First-principles data

Within DFT (PBEsol), Th3P4-type Nd3Te4 is found to have a volume of 29.5 Å³/atom. In the lab, it shows a volume of 29.95 Å³/atom (diffraction). Rh6NbSc (space group Fm-3m) was studied in DFT (r2SCAN), where its bulk modulus equals 240 GPa. Within r2SCAN+rVV10 with HSE06 band edges, a film of TiO2 (110) (P42/mnm) on BP (110) is found to have a valence offset (film less substrate) of -1.93 eV and a conduction offset (film less substrate) of -0.51 eV. Within HSE06+BSE, a freestanding sheet of SnSe5 (space group C2/m) (1L nanosheet) is found to have a binding energy of the lowest direct exciton of 0.393 eV. Pt3TeSe3S2 (space group Cm) (biaxial ε_∥ = -3%, (010) plane) was studied in DFT (PBEsol), where its lattice constant a equals 11.61 Å, its lattice constant b equals 3.794 Å, its lattice constant c equals 8.015 Å, its density equals 9.591 g/cm³, its mean distance to the nearest neighbour equals 2.443 Å and its shortest distance from Pt to its first shell of neighbours equals 2.373 Å. AlB (space group Cmcm) was studied in DFT (r2SCAN), where its theoretical band gap equals 0.00 eV. Within DFT (r2SCAN), KNpV2O8 (space group C2/m) is found to have a theoretical band gap of 0.82 eV. Within DFT (r2SCAN), CsHSO4 (space group P21/c) is found to have a field gradient Vzz (Cs) of 2.67 ×10²¹ V/m², a field gradient's asymmetry (Cs) of 0.82, a quadrupole coupling size (Cs) of 0.221 MHz, a highest NQR line (Cs) of 0.044 MHz, a field gradient Vzz (H) of 2.33 ×10²¹ V/m² and a field gradient's asymmetry (H) of 0.17.